crystal, symmetry, system, method, remark, result, experimental value
C7H6BNO2, P2_1/c, -, r2SCAN+rVV10, -, conduction-band effective mass 4.60 mₑ, -
Mg3 P8 Si6, P4_332, "phosphorus vacancy, 24e position (0.11, 0.14, 0.38), grown under conditions most conducive to this defect", r2SCAN with HSE06 band edges, further charges may be stable, defect formation energy at the valence band maximum (q = +1) 0.74 eV; defect formation energy at the valence band maximum (q = 0) 2.00 eV; defect formation energy at the valence band maximum (q = -1) 3.53 eV, -
Ag2 Mg6 Ni1, P-62m, -, r2SCAN, -, interband part of Im ε(ω) at a photon energy of 0.5 eV 113; interband part of Im ε(ω) at a photon energy of 0.75 eV 65; interband part of Im ε(ω) at a photon energy of 1 eV 34; interband part of Im ε(ω) at a photon energy of 1.25 eV 23; interband part of Im ε(ω) at a photon energy of 1.5 eV 20; interband part of Im ε(ω) at a photon energy of 2 eV 18, -
Sn4 Sr3 Zn4, Immm, -, r2SCAN, -, interband part of Im ε(ω) at a photon energy of 0.5 eV 15; interband part of Im ε(ω) at a photon energy of 0.75 eV 13; interband part of Im ε(ω) at a photon energy of 1 eV 13; interband part of Im ε(ω) at a photon energy of 1.25 eV 12; interband part of Im ε(ω) at a photon energy of 1.5 eV 15; interband part of Im ε(ω) at a photon energy of 2 eV 25, -
SrZnO2, R-3m, at 600 K, r2SCAN, -, third- to second-order force ratio F3/F2 in percent at classical thermal displacements 28; percent 4-phonon contribution to τ⁻¹ of heat-carrying phonons 23; percentage of lattice thermal conductivity from wave-like tunnelling 4, -
RuRh4, C2/m, -, optB88-vdW, -, density of states within about 0.4 eV of the Fermi energy 1.246 states/eV per atom, -
Co1 O6 Si2 Zn1, C2/c, -, r2SCAN+U, -, energy offset ΔE to the next same-spin valence band 0.04 eV, -
HoAgPb, P63mc, -, r2SCAN, -, Bader partial charge averaged over Ho sites 1.56 e; Bader partial charge averaged over Ag sites -0.69 e; Bader partial charge averaged over Pb sites -0.87 e, -
Hf1 N5 Sc5, C2/m, -, r2SCAN, -, E_f -1.97 eV atom⁻¹, -
amorphous Ta17.6Al9.6Hf4.8O68, -, -, r2SCAN with HSE06's shift, a learned potential made the glass, calculated Tauc bandgap Eg 4.775 eV; index of refraction at 633 nm 2.032, -
double half-Heusler Ti2Ni2InSb, -, -, r2SCAN+SOC, "The undoped crystal's own electrons and holes change the coefficient by 10 μV/K or more up to 10¹⁹ per cm³ at 600 K and up to 10²⁰ at 900 K, and the second set's often at heavier doping and lower temperature too. Those values, of which some even have their sign reversed, hang on the gap, and on giving electrons and holes the same relaxation time. HSE06 gives these bands a gap of 0.60 eV", undoped Seebeck coefficient at room temperature -223 uV/K; undoped Seebeck coefficient at 600 K -142 uV/K; undoped Seebeck coefficient at 900 K -130 uV/K, -
Bi2 In5 Te1, Cm, -, r2SCAN+rVV10, -, Bader partial charge averaged over In sites 0.24 e; Bader partial charge averaged over Bi sites -0.25 e; Bader partial charge averaged over Te sites -0.73 e, -
Ti6Bi2P, P-62m, -, "r2SCAN+DMFT at 600 K with a fixed double counting, paramagnetic", -, "Eg (DMFT, paramagnetic) 0.0 eV; correlation-induced mass enhancement calculated with DMFT 1.20; DMFT Sommerfeld coefficient per mole of formula units 21.7 mJ/(mol K²); largest instantaneous local magnetic moment along one axis from DMFT 1.63 Bohr magnetons; max. long-lived local moment mz (DMFT, PM phase) 0.20 Bohr magnetons", -
strontium metasilicate, Pna2_1, "antimony substitutional on silicon, 1/8 substitution", r2SCAN, -, total spin magnetic moment of the cell 1 Bohr magnetons; highest spin magnetic moment among all atomic sites 0.282 Bohr magnetons, -
La1 Sb1 Sr1 Te1, R3m, antimony antisite on the tellurium site, DD-RSH-CAM, -, charge-state transition level (-1/0) referenced to the VBM 0.03 eV; charge-state transition level (-1/0) under the CBM 0.90 eV, -
disilicon dinitride oxide, Cmc2_1, carbon substitutional on nitrogen, HSE06, -, "zero-phonon line for electron capture in charge state 0 3.89 eV; lattice reorganization energy λ (e⁻ capture, initial q = 0) 1.03 eV; mean energy of the phonons coupled to electron capture by a center of charge 0 99 meV; lower-bound estimate of the Huang–Rhys parameter S for electron trapping in charge state 0 10.4; classical electron capture barrier ΔEb (initial charge 0) 1.99 eV; emission peak energy for radiative electron capture in charge state 0 2.86 eV", -
NbVIr2, P4/mmm, -, r2SCAN, -, C11 511 GPa; C12 118 GPa; C13 203 GPa; C33 462 GPa; C44 150 GPa; C66 79.0 GPa, -
Au1 Ca2 Cu1 N1, P2_1/m, -, r2SCAN, -, real part of the dielectric constant at a wavelength of 633 nm 7.0; imaginary part of the dielectric constant at a wavelength of 633 nm 9.6, -
ordered Sr0.5Ca0.5FeO2, I4/mmm, -, PBEsol, -, net magnetization 0.72 Bohr magnetons per atom, -
BaCO3, Pmmn, "S on O's site, site 4e at 0.25 0.55 0.63", r2SCAN with HSE06 band edges, further charges may be stable, unpaired-electron count n_unp at a net charge of +1 1; unpaired-electron count n_unp at a net charge of 0 0.00, -
Ga1 Ni8, I4/mmm, -, PET-OMat-S (machine-learned potential), -, lowest q = 0 optical phonon frequency ν_opt (minus sign if imaginary) 161.4 1/cm, -
Ba2 In2 Zn15, R-3m, -, r2SCAN, -, "ħω_p (intraband, unscreened) 3.56 eV; minimum principal-axis bare plasma energy ħω_p,min 3.48 eV; lowest plasmon excitation energy 11.35 eV; plasmonic figure of merit −ε′/ε″ at 633 nm 0.51; solar absorptance at zero transmittance 27 %; daylight transmission at 10 nm thickness 11 %", -
Cu1 Te2 Y3 Zr3, P-62m, -, r2SCAN, -, Te 5s PDOS per atom integrated over occupied states 1.6; Te 5s-band center vs. EF (occupied states) -12.68 eV; Te 5p PDOS per atom integrated over occupied states 4.4; Te 5p-band center vs. EF (occupied states) -4.52 eV, -
Mo11 W1, Immm, -, r2SCAN, -, reflectance at a wavelength of 450 nm 60 %; reflectance at a wavelength of 550 nm 59 %; reflectance at a wavelength of 633 nm 59 %; reflectance at a wavelength of 650 nm 59 %, -
Ga3 Nb1 Pd12, P4/mmm, -, r2SCAN, -, lightness (L*) 84; a* -1; CIE b* 4; CIELAB chroma C* 4, -
SrNi2S4, P21/m, -, r2SCAN, -, conduction-band effective mass 0.99 mₑ, -
Ia-3 In2O3(100) on F-43m BP(100), -, -, r2SCAN+rVV10, -, minimum atom–atom distance between film and substrate 1.29 angstrom, -
C41 Si39, P-4, -, HSE06, -, E_f -0.23 eV atom⁻¹, -
C11H15BO3, P-1, -, r2SCAN+rVV10 shifted to the HSE06 gap, -, photon energy hν at the 1 per micron onset of direct absorption 4.30 eV; calculated absorption onset energy minus bandgap 0.03 eV; photon energy hν at the 10 per micron onset of direct absorption 4.53 eV; α_direct at λ = 589 nm 0.00 per μm; ideal solar cell efficiency for a 0.5 μm thick absorber with direct absorption only 0.0 %, -
MgZn2O3, I-4m2, -, r2SCAN, -, calculated Eg 1.95 eV, "MgZn2O3 (alloy, P63mc): band gap 3.99 eV (film, optical transmission)"
Ca2 Ge4 Mg3 Pb2 Se16 Tl2, I-42d, temperature: 300, r2SCAN, -, "κph ∥ c (300 K, BTE, r2SCAN) 0.31 W/(m K)", -
B3 Ca4 Ho1 O10, Cm, -, HSE06, 4f levels left out, calculated smallest valence-to-conduction band separation at the same k-point 6.24 eV, -